Ba2Ca3Rh2 (No. 12) was studied in r2SCAN meta-GGA, where its ratio of absorption cross-section to particle volume for a small sphere suspended in water at wavelengths of 400 to 700 nm equals 22 μm²/μm³ and its ratio of absorption cross-section to particle volume for a small sphere suspended in water at wavelengths of 700 to 1350 nm equals 6.9 μm²/μm³. Within r2SCAN+rVV10, As4La5Te (No. 71) is found to have a ħω_p of 2.79 eV, a √⟨v_F²⟩ of 6.30 ×10⁵ m/s, a figure of merit ρ0λ of 40.7 ×10⁻¹⁶ Ω m², a minimum plasma frequency of 2.45 eV, a maximum Drude plasma frequency of 3.07 eV and a ρλ product along the best axis of 33.9 ×10⁻¹⁶ Ω m². Within r2SCAN meta-GGA, LuZnSn2 (P4/nmm) is found to have a partial DOS of Lu 5d states at EF per eV and Lu atom of 0.61, a partial DOS of Lu 4f states at EF per eV and Lu atom of 0.002, a partial DOS of Zn 3d states at EF per eV and Zn atom of 0.011, a partial DOS of Sn 5s states at EF per eV and Sn atom of 0.043 and a partial DOS of Sn 5p states at EF per eV and Sn atom of 0.33. GdPd3 (Pm-3m) was studied in rVV10, where its mean atomic volume equals 18.2 Å^3/atom. In experiments on it, the volume is 16.98 Å³/atom (diffraction). Within AM05, C6Ta2TiV3 (No. 99) (remark: doubtful: it includes the strain energy of another functional's geometry) is found to have a ΔEf of -0.57 eV per atom. Within r2SCAN meta-GGA, Bi2Mg6NP (No. 225) is found to have a nitrogen electric field gradient (Vzz) of 0.00 ×10²¹ V/m². Within r2SCAN meta-GGA, Fe14GeV (No. 65) is found to have a resistivity × MFP, worst axis of 15.5 ×10⁻¹⁶ Ω m² and a transport spin polarisation of 53 %. Within r2SCAN meta-GGA, AlCu6Zr (No. 123) is found to have a bulk modulus of 140 GPa. CaGa2NiRu (No. 119) was studied in r2SCAN meta-GGA, where its resistivity × MFP, worst axis equals 128 ×10⁻¹⁶ Ω m². In3La3PdPt2 (No. 189) was studied in r2SCAN meta-GGA, where its mean atomic volume equals 24.1 Å^3/atom. YZrIn6 (P4/mmm) was studied in r2SCAN meta-GGA, where its average net Bader charge per Y atom equals 1.46 e, its average net Bader charge per Zr atom equals 1.15 e and its average net Bader charge per In atom equals -0.43 e. Within r2SCAN meta-GGA, AlO4Ta (No. 13) is found to have a modulus of elasticity in shear of 112 GPa and a Young's modulus of 289 GPa. AgCu5 (No. 189) was studied in r2SCAN meta-GGA, where its ρ(300 K) equals 2.9 μΩ-cm. Within r2SCAN with spin–orbit coupling, holes in ScSiSe3 (R-3) (remark: The undoped crystal's own electrons and holes change the coefficient by 10 μV/K or more up to 10¹⁸ per cm³ at 900 K, and the second set's often at heavier doping and lower temperature too. Those values hang on the gap, and on giving electrons and holes the same relaxation time. r2SCAN usually makes a gap too narrow. HSE06 gives these bands a gap of 2.02 eV) is found to have a Seebeck coefficient at 900 K and a carrier concentration of 1e+18 cm⁻³ of 750 μV/K, a Seebeck coefficient at 900 K and a carrier concentration of 1e+19 cm⁻³ of 595 μV/K, a Seebeck coefficient at 900 K and a carrier concentration of 1e+20 cm⁻³ of 397 μV/K and a Seebeck coefficient at 900 K and a carrier concentration of 1e+21 cm⁻³ of 197 μV/K. TiSi2 on AlGaN2(10-10) was studied in r2SCAN meta-GGA, where its γ_int equals 0.36 J/m2. AcGeRh2 (No. 63) (non-spin-polarized) was studied in r2SCAN meta-GGA, where its crystallographic density Dx equals 9.91 g cm⁻³, its E_coh equals 5.24 eV per atom and its DOS at the Fermi level equals 0.526 per eV per atom. InSe5Sn4 (No. 71) was studied in r2SCAN+rVV10, where its mean atoms-in-molecules (AIM) basin volume for In equals 21.8 Å³, its mean atoms-in-molecules (AIM) basin volume for Sn equals 23.3 Å³ and its mean atoms-in-molecules (AIM) basin volume for Se equals 29.8 Å³. CuAu (P-3m1) was studied in r2SCAN+SOC, where its mean atomic volume equals 14.8 Å^3/atom. When CuAu (P4/mmm) is measured, the volume is 14.39 Å³/atom (diffraction). Within r2SCAN meta-GGA, O2RbY (No. 166) (temperature: 300 K) is found to have an ω at 50% κph accumulation (100 nm grains) of 110 1/cm and an ω at 90% κph accumulation (100 nm grains) of 277 1/cm. LaSeS (Cm) was studied in r2SCAN meta-GGA, where its mean high-frequency relative permittivity equals 6.049 and its directionally averaged long-wavelength refractive index equals 2.459. Ca2Au3ZnSi4 (P-4m2) was studied in r2SCAN meta-GGA, where its unscreened free-carrier plasma energy ħω_p equals 4.58 eV, its minimum Drude plasma frequency over polarization directions equals 3.46 eV, its lowest-energy plasmon equals 14.99 eV, its solar absorptivity of the opaque material equals 44 %, its visible light transmittance of a 10 nm film equals 32 % and its energy width ΔE of the hyperbolic window equals 0.00 eV. Co3Ga4 (No. 12) was studied in r2SCAN meta-GGA, where its mean atomic volume equals 13.2 Å^3/atom. Within r2SCAN meta-GGA, CoIrRh2 (No. 119) is found to have a density of states at the Fermi level of 0.75 per eV per atom. Within r2SCAN+rVV10, Br6CaInNa (No. 163) is found to have a mean atomic volume of 30.7 Å^3/atom.